{"compound": "Rb₂BiScTe₄", "space_group": "P2/m", "method": "r2SCAN+rVV10", "energy above hull [meV/atom]": 7, "cohesive energy [eV/atom]": 3.40, "density [g/cm³]": 5.39, "formation energy with spin-orbit coupling [eV/atom]": -1.057}
{"compound": "Hf₄SnGe₃Te₄", "space_group": "P4̄2m", "method": "DFT (r2SCAN)", "phonon-limited resistivity at 300 K along the best direction in r2SCAN [μΩ cm]": 13.20, "ratio of the highest to the lowest resistivity by direction in r2SCAN": 11.80, "phonon-limited resistivity at 77 K by Ziman's formula in r2SCAN [μΩ cm]": 2.95, "rise of the phonon-limited resistivity with temperature at 300 K in r2SCAN [% per K]": 0.362, "Drude lifetime of the electrons at 300 K in r2SCAN [fs]": 24.1, "plasma energy in r2SCAN [eV]": 3.27}
{"compound": "L21 Ru₂MnSn", "method": "DFT (r2SCAN)", "remark": "metallic, and in good metals electrons carry most of the heat", "electronic thermal conductivity by Wiedemann Franz at 300 K (PBEsol) [W/(m K)]": 17, "bulk over shear modulus": 1.88, "longitudinal sound speed [km/s]": 5.78, "transverse sound speed [km/s]": 3.23, "mean sound speed [km/s]": 3.59, "Debye temperature [K]": 434, "minimum lattice thermal conductivity [W/(m K)]": 1.1}
{"compound": "Ca₃Pd₃Tl₂Pb", "space_group": "Amm2", "method": "DFT (r2SCAN)", "plasma frequency [eV]": 3.94, "rms Fermi velocity [×10⁵ m/s]": 5.84, "resistivity times mean free path [×10⁻¹⁶ Ω m²]": 20.9, "lowest plasma frequency [eV]": 3.71, "highest plasma frequency [eV]": 4.19, "resistivity times mean free path along best axis [×10⁻¹⁶ Ω m²]": 18.3}
{"compound": "tricalcium tungstate (Ca₃WO₆)", "space_group": "P2₁/c", "experimental value": "formation enthalpy -2930 kJ/mol (298 K, thermochemical tables)", "method": "B3LYP", "formation energy [eV/atom]": -3.1}
{"compound": "TiNiCuAl", "space_group": "F4̄3m", "system": "(001) biaxial strain, ε∥ = +1%, ε⊥ = 0", "method": "EAM (force field)", "lowest optical phonon at the zone centre (negative if imaginary) [cm⁻¹]": 154.7}
{"compound": "NbCoZn", "space_group": "P6̄2m", "method": "DFT (r2SCAN)", "unscreened plasma energy of free electrons [eV]": 2.02, "least unscreened plasma energy over polarisations [eV]": 1.94, "lowest plasmon [eV]": 15.92, "sunlight absorbed by an opaque piece [%]": 41, "daylight through a 10 nm film [%]": 14, "width of hyperbolic range [eV]": 0.00}
{"compound": "CsRb₂TlCl₆", "space_group": "R3̄", "method": "r2SCAN+rVV10", "theoretical least direct gap [eV]": 3.27, "theoretical band gap with spin-orbit coupling [eV]": 3.11}
{"compound": "GaNbF₆", "space_group": "R3̄", "system": "valence-band holes", "method": "r2SCAN+SOC", "Seebeck coefficient at 900 K (doping 1e+18 per cm³) [μV/K]": 790, "Seebeck coefficient at 900 K (doping 1e+19 per cm³) [μV/K]": 591, "Seebeck coefficient at 900 K (doping 1e+20 per cm³) [μV/K]": 393, "Seebeck coefficient at 900 K (doping 1e+21 per cm³) [μV/K]": 195}
{"compound": "MnFeNi₄", "space_group": "C2/m", "method": "r2SCAN+SOC", "spin magnetisation [T]": 1.56}
{"compound": "Mo6AgC", "space_group": "R-3", "method": "DFT (r2SCAN)", "theoretical band gap [eV]": 0.0}
{"compound": "Ti2VO5", "space_group": "Cm", "method": "r2SCAN+U", "formation energy [eV/atom]": -3.0}
{"compound": "zinc-blende Si₀.₅Ge₀.₅", "system": "P_Si–P_Si pair, alloy with ordered site occupancy", "method": "hybrid DFT (HSE06)", "remark": "P_Si–P_Si(+2) can rearrange into a lower defect; P_Si–P_Si can rearrange into a lower defect", "net spin moment (charge +2) [μB]": 0}
{"compound": "Ti₄VNi₃", "space_group": "P4/mmm", "method": "DFT (r2SCAN)", "mean Bader charge (Ti) [e]": 1.16, "mean Bader charge (V) [e]": -0.57, "mean Bader charge (Ni) [e]": -1.35}
{"compound": "K3LuV2O8", "space_group": "P-3m1", "method": "DFT (r2SCAN)", "electron effective mass [m_e]": 1.90}
{"compound": "Zr₂VMnGe₂", "space_group": "P4̄m2", "method": "DFT (r2SCAN)", "elastic constant (C11) [GPa]": 181, "elastic constant (C12) [GPa]": 121, "elastic constant (C13) [GPa]": 65.6, "elastic constant (C33) [GPa]": 263, "elastic constant (C44) [GPa]": 80.0, "elastic constant (C66) [GPa]": 132}
{"compound": "Fr₃NpCl₆", "space_group": "C2/m", "method": "r2SCAN+U", "energy above hull [meV/atom]": 0.0, "density [g/cm³]": 4.41}
{"compound": "UB12H12", "space_group": "P31c", "method": "DFT (r2SCAN)", "distance to the next valence band of its spin [eV]": 0.03}
{"compound": "SrHoSi₄N₇", "space_group": "P6₃mc", "method": "r2SCAN shifted to the HSE06 gap", "remark": "4f levels left out", "onset of direct absorption at 1 per μm [eV]": 4.73, "theoretical onset above band gap [eV]": 0.52, "onset of direct absorption at 10 per μm [eV]": 5.34, "direct absorption at 589 nm [per μm]": 0.00, "efficiency of an ideal solar cell 0.5 μm thick by direct absorption [%]": 0.0}
{"compound": "Sr₂Ca₃Sb₄", "space_group": "P2₁/c", "method": "r2SCAN+SOC", "remark": "The undoped crystal's own electrons and holes change the coefficient by 10 μV/K or more up to 10¹⁸ per cm³ at 300 K, up to 10²⁰ at 600 K and up to 10²⁰ at 900 K, and the second set's often at heavier doping and lower temperature too. Those values, of which some even have their sign reversed, hang on the gap, and on giving electrons and holes the same relaxation time. r2SCAN usually makes a gap too narrow. HSE06 gives these bands a gap of 0.52 eV", "undoped conductivity over relaxation time (300 K) [×10¹⁸ per Ω m s]": 0.032, "undoped conductivity over relaxation time (600 K) [×10¹⁸ per Ω m s]": 1.2, "undoped conductivity over relaxation time (900 K) [×10¹⁸ per Ω m s]": 4.5}
{"compound": "Zr3Ru2Cu", "space_group": "P4/mmm", "method": "DFT (r2SCAN)", "shear modulus [GPa]": 68.5, "Young's modulus [GPa]": 181, "Poisson ratio": 0.32, "density [g/cm³]": 8.62, "hydrostatic bulk modulus [GPa]": 164, "universal anisotropy index": 0.14}
{"compound": "Sc₄Ru₂PdZn", "space_group": "R3̄m", "method": "DFT (r2SCAN)", "electrons per atom (filled shells, Sc 3d)": 1.9, "band centre from the Fermi level (filled shells, Sc 3d) [eV]": -2.08, "electrons per atom (filled shells, Ru 4d)": 7.6, "band centre from the Fermi level (filled shells, Ru 4d) [eV]": -2.00, "electrons per atom (filled shells, Pd 4d)": 9.2, "band centre from the Fermi level (filled shells, Pd 4d) [eV]": -3.91}
{"compound": "a-As₂₃Ge₂₁Te₅₆", "method": "DFT (r2SCAN)", "remark": "a learned potential made the glass", "static dielectric constant": 24.617}
{"compound": "Ag₂HgSiSe₂S₂", "space_group": "Fmm2", "method": "r2SCAN+SOC", "valence spin splitting [meV]": 0.00, "conduction spin splitting [meV]": 0.00, "conduction spin splitting coefficient α [eV Å]": 0.35}